Q: What does DFT (LDA) give for NaAuTe [P63/mmc]?
A: The average volume per atom is 24.7 Å³/atom.
Measurements on it find a volume of 25.54 Å³/atom (diffraction).

Task: estimate the DFT-PBEsol result for Cu2O [Pn-3m] (+1.5% biaxial strain in the (001) plane).
Answer: crystal density 6.252 g/cm³, average nearest-neighbor distance 1.835 Å, min. O–1NN distance 1.835 Å, longest O bond length in the first coordination shell 1.835 Å and ε_⊥ (normal to the (001) plane) -2.673 %
Measurements on unstrained Cu2O (Pn-3m) find a density of 6 g/cm³ (293 to 298 K).

Q: What does optB86b-vdW give for PbSnF8 [Cmmm]?
A: The crystal density is 5.58 g/cm³ and the formation energy with respect to competing phases is 12 meV per atom.

Q: What does r2SCAN+rVV10 give for Na2CuAlSb2 [Ibam]?
A: The crystal density is 4.53 g/cm³, the formation energy with respect to competing phases is 39 meV per atom and the crystal binding energy relative to isolated atoms is 2.98 eV atom⁻¹.